Simulation summary

rock-salt ZnS in Fm-3m was studied in DFT-PBEsol, where its DOS within ~0.2 eV of E$_F$ equals 0.239 states/eV per atom and its average Fermi velocity equals 3.658 10⁵ m/s.
NbCo$_3$Te$_4$ in P$\bar{4}$3m, No. 215 was studied in DFT (r2SCAN), where its DOS within ~0.2 eV of E$_F$ equals 0.689 states/eV per atom.
Within hybrid DFT (HSE06), Fe3Ga in Immm (-1% uniaxial strain along [010]) is found to have a DOS within ~0.2 eV of E$_F$ of 0.349 states/eV per atom, a spin polarisation near the Fermi level of -34.64 %, a maximum spin magnetic moment on a single atom of 3.131 μB, an E(ε) − E(0) of 0.450 meV per atom and an axial stress under uniaxial loading (tensile positive) of -1.327 GPa. Measurements on unstrained Fe3Ga (Fm-3m) find an ordered moment of 1.5 μB (for Fe, 298 K, site A).
Ca$_2$RuZn$_3$ in R$\bar{3}$m, No. 166 was studied in vdW-DF-C09, where its DOS within ~0.2 eV of E$_F$ equals 0.487 states/eV per atom.
MoNi$_2$ in Fd$\bar{3}$m, No. 227 was studied in vdW-DF, where its DOS within ~0.2 eV of E$_F$ equals 1.461 states/eV per atom, its G$_{VRH}$ equals 93.76 GPa, its VRH-averaged elastic modulus E equals 244.0 GPa, its C$_{11}$ equals 328.3 GPa, its C$_{12}$ equals 142.6 GPa and its C$_{44}$ equals 94.36 GPa.
In$_4$O$_5$Te in C2/m, No. 12 was studied in DFT (r2SCAN), where its DOS within ~0.2 eV of E$_F$ equals 0.085 states/eV per atom.
WCo2 in Fd-3m was studied in DFT (r2SCAN), where its DOS within ~0.2 eV of E$_F$ equals 1.038 states/eV per atom, its spin polarisation near the Fermi level equals -20.87 %, its G$_{VRH}$ equals 86.14 GPa, its VRH-averaged elastic modulus E equals 230.1 GPa, its C$_{11}$ equals 339.3 GPa and its C$_{12}$ equals 180.8 GPa.
Within r²SCAN+SOC, Mn$_3$Pt in Pm$\bar{3}$m, No. 221 (spins parallel) is found to have a DOS within ~0.2 eV of E$_F$ of 1.149 states/eV per atom, a maximum spin magnetic moment on a single atom of 3.124 μB and a maximum on-site orbital magnetic moment (absolute value) of 0.057 μB. Experimentally, Mn3Pt (Pm-3m) has an ordered moment of 3 μB (for Mn, give or take 0.3, at 77 K, by neutron diffraction, on a powder).